DFT (r2SCAN) run on fluorite-type platinum dialuminide (Fm-3m) finished: V/N = 17.1 Å3/atom [measured: volume 17.20 Å³/atom (diffraction)]
DFT (PBEsol) run on LaMo2Sn2C (P4/mmm) finished: V/N = 18.9 Å3/atom
PET-OMat-S (machine-learned potential) run on LaYFe2CGe2 (Cm) finished: V/N = 17.3 Å3/atom
hybrid DFT (HSE06) run on Gd(NO3)(OH)2 (P21) finished: V/N = 10.3 Å3/atom [measured: volume 10.11 Å³/atom (296 K, diffraction)]